Fe2Pd6Ga [Fmmm] by r2SCAN meta-GGA -> Bader partial charge averaged over Fe sites 0.80 e, Bader partial charge averaged over Pd sites -0.37 e, Bader partial charge averaged over Ga sites 0.64 e
Rb2SOF4 [No. 63] by r2SCAN meta-GGA -> hole effective mass along the a axis 5.7 m₀, hole effective mass along c 35 m₀
OsLa6NaI12 [No. 148], Os-189 Mossbauer data by r2SCAN+rVV10 -> Os isomer shift relative to a ¹⁸⁹Ir source -3.11 mm/s
Ir2AgO6 [No. 162] by r2SCAN meta-GGA -> average Bader volume of Ag 16.0 Å^3, average Bader volume of Ir 11.4 Å^3, average Bader volume of O 11.7 Å^3
tetragonal SrC2 [I4/mmm] by DFT-LDA -> average volume per atom 17.7 Å³ per atom; vs measured: volume = 19.09 Å³/atom (diffraction)
Ti5PdZn4 [Pmmm] by r2SCAN meta-GGA -> Ti 3d PDOS at EF (states/eV/Ti atom) 0.88, Pd 4d PDOS at EF (states/eV/Pd atom) 0.22, Zn 3d PDOS at EF (states/eV/Zn atom) 0.016
calcium tellurite (CaTeO3) [No. 29] by r2SCAN+rVV10 -> elastic modulus c44 20.9 GPa, elastic modulus c55 12.7 GPa, elastic modulus c66 17.2 GPa
calcium aluminum pentahydride (CaAlH5) [No. 14], holes by r2SCAN with spin–orbit coupling -> maximum power factor per unit relaxation time (PF/τ) for Seebeck magnitudes ≥ 100 μV/K at room temperature 4.1 ×10¹⁰ W/(m K² s)
C15 Cr2Ta, chromium 2p core state, reference: chromium, in space group 229 by r2SCAN meta-GGA -> binding energy below the Fermi energy 574.11 eV, core-level ΔEb -0.15 eV, initial-state term of the binding energy shift ΔEB -0.15 eV, screening contribution to ΔEB -0.01 eV
V2CTe2 [No. 166] by r2SCAN+rVV10 -> reflectance (λ = 450 nm) 48 %, reflectance (λ = 550 nm) 39 %, reflectance (λ = 633 nm) 52 %, reflectance (λ = 650 nm) 52 %
YCaSi3 [No. 63] by r2SCAN meta-GGA -> calculated band-gap energy 0.00 eV
scheelite-type scandium vanadate, (101) slab, film thickness 13.2 Å by r2SCAN meta-GGA -> surface energy σ 0.93 J/m²